DFT results

HSE predicts that an orthorhombic Y2ZnS4(110) slab [Pnma, #62] (terminated by 2 S, with ZnS2 beneath, from the bulk band edges) has a VBM depth below vacuum of 7.1 eV.

r²SCAN gives tetragonal TiRh2Au [P4/mmm, #123] a Ti-site V_zz of -0.86 ×10²¹ V/m², an asymmetry parameter of the electric field gradient at Ti of 0.00, an unsigned quadrupole coupling constant (QCC) of Ti of 5.13 MHz, a highest zero-field quadrupole resonance frequency of the Ti nuclei of 1.10 MHz, a Rh-site V_zz of -4.45 ×10²¹ V/m² and an asymmetry parameter of the electric field gradient at Rh of 0.29.

r²SCAN gives cubic SrPt3O4 [Pm-3n, #223] (remark: metallic, and in good metals electrons carry most of the heat) a B/G of 2.82, a longitudinal sound velocity of 4.92 km s⁻¹, a transverse sound velocity of 2.41 km s⁻¹, a mean sound speed of 2.71 km s⁻¹, a Debye temperature T_D of 346 K and a κ_min of 1.0 W/m-K.

r²SCAN predicts that monoclinic Ba6Zn7F26 [C2/m, #12] has a ΔE_hull of 0.0 meV/atom, an atomisation energy per atom of 4.51 eV per atom and a density ρ of 5.36 g/cm³.

r²SCAN predicts that La8PdZn2 [C2/m] has a mean La Bader volume of 30.4 Å3, a mean Pd Bader volume of 33.3 Å3 and a mean Zn Bader volume of 30.9 Å3.

r²SCAN + SOC predicts that monoclinic BaLaSb2S6 [P21/c, #14] has a r2SCAN gap with SOC of 1.31 eV.

r²SCAN+rVV10 gives magnesium silicon arsenide (001) (I-42d) on gallium oxide (100) (C2/m) a W_sep of 0.753 J/m^2, a shortest distance across the interface of 2.03 Å and an interface dipole (ID) of 0.460 eV.

r²SCAN gives rhombohedral BaPbF6 [R-3, #148] a B/G of 1.78, a longitudinal sound velocity of 3.43 km s⁻¹, a transverse sound velocity of 1.94 km s⁻¹, a mean sound speed of 2.16 km s⁻¹, a Debye temperature T_D of 260 K and a κ_min of 0.67 W/m-K.

HSE predicts that Ca on Hf's site next to a vacancy of O in monoclinic HfO2 [P21/c] (remark: the host may rearrange around Ca_Hf–v_O(+2); a lower state of Ca_Hf–v_O(+2) may be missing) has an ε(2+/0) − E_v of 0.81 eV and an E_c − ε(2+/0) of 4.87 eV.

r²SCAN+rVV10 predicts that C13H13NO4 [P-1] has a ΔE_hull of 172 meV/atom, an atomisation energy per atom of 5.05 eV per atom and a density ρ of 1.51 g/cm³.

In experiments on U2Co3Si5 (Ibam), the band gap is 0 eV (a metal, no gap). r²SCAN gives orthorhombic U2Co3Si5 [Ibam, #72] a calculated SOC-corrected band gap of 0.00 eV.

r²SCAN gives cubic Ni4CoFeS8 [F-43m, #216] an atomic volume of 16 A^3/atom.

r²SCAN+rVV10 predicts that the (100) surface of MgMnSe2 [P-4m2] (ending in MnSe over MgSe, from the bulk band edges) has a VBM depth below vacuum of 6.3 eV.

r²SCAN with HSE06 band edges predicts that H in an interstitial position (H_i) in orthorhombic La2SnS5 [Pbam, #55] has an ε(+/0) − E_v of 0.59 eV and a donor ionization energy (+/0) of 0.01 eV.

In experiments on BaGd2CuO5 (Pnma), the volume is 14.16 Å³/atom (diffraction). r²SCAN0 predicts that Gd-211 (BaGd2CuO5) has an atomic volume of 14 A^3/atom.

Experimentally, GaAs (F-43m) has a defect level above the valence band of 0.6 eV (for Ti, donor, Ti3+/Ti4+, Ga site, capacitance spectroscopy), a defect level below the conduction band of 1 eV (for Ti, donor, substitutional, DLTS and capacitance transient) and a defect level above the valence band of 1.29 eV (for Ti, acceptor (-/0), substitutional on cation site). r²SCAN with HSE06 band edges gives Ga-site Ti (Ti_Ga) in zincblende GaAs [F-43m, #216] an ε(+/0) − E_v of 0.55 eV, a donor ionization energy (+/0) of 0.80 eV, an acceptor ionization energy (0/-) of 1.17 eV and an E_c − ε(0/-) of 0.18 eV.

r²SCAN predicts that rhombohedral Na(O2)4 [R-3m, #166] (remark: metallic, and in good metals electrons carry most of the heat) has a B/G of 1.88, a longitudinal sound velocity of 3.55 km s⁻¹, a transverse sound velocity of 1.98 km s⁻¹, a mean sound speed of 2.20 km s⁻¹, a Debye temperature T_D of 266 K and a κ_min of 0.69 W/m-K.

r²SCAN, for the best-conducting or the mean polarisation predicts that La3Al2I4 [P21/m] (remark: above a zero of ε1 at 0.62 eV that is too damped to count) has a first plasmon energy E_p (best-conducting or mean polarisation) of 10.58 eV.

r²SCAN predicts that monoclinic La2FeCoGe2C [Cm, #8] has a barycentre of the filled part of the Co 3d band referenced to the Fermi energy of -2.40 eV, a Ge 4s PDOS per atom integrated over occupied states of 1.4, a barycentre of the filled part of the Ge 4s band referenced to the Fermi energy of -8.76 eV, a Ge 4p PDOS per atom integrated over occupied states of 3.0, a barycentre of the filled part of the Ge 4p band referenced to the Fermi energy of -2.66 eV and a C 2p PDOS per atom integrated over occupied states of 3.2.

r²SCAN+rVV10 predicts that BaBi2As2 [R-3m] has a monolayer strain on release from the crystal of -2.0 %, an interlayer spacing in the crystal of 8.42 Å and a shortest interatomic distance between layers of 3.52 Å.

r²SCAN+rVV10 gives the silver(111)/tin dioxide (101) interface (remark: this method failed a lab check: a work of adhesion's change between two substrates) a W_sep of 1.27 J/m^2, a work of adhesion (capped at twice the metal surface energy) of 1.27 J/m^2 and a wetting angle of 88.6 degrees.

GGA-PBEsol gives Sr2Ru4Si2AsP [Amm2] (-2% uniaxial strain along [010]) (remark: without LO-TO splitting) a highest phonon wavenumber at q = 0 (without LO–TO splitting) of 401 cm-1.

r²SCAN gives cubic ordered Nb3Ga0.5Al0.5 [Pm-3, #200] an absorption cross section per unit volume of a small sphere in water from 400 to 700 nm of 11 μm²/μm³ and an absorption cross section per unit volume of a small sphere in water from 700 to 1350 nm of 4.6 μm²/μm³.

r²SCAN+rVV10 predicts that monoclinic AlPSe [P21/m, #11] has a ΔE_hull of 139 meV/atom, an atomisation energy per atom of 3.91 eV per atom and a density ρ of 3.03 g/cm³.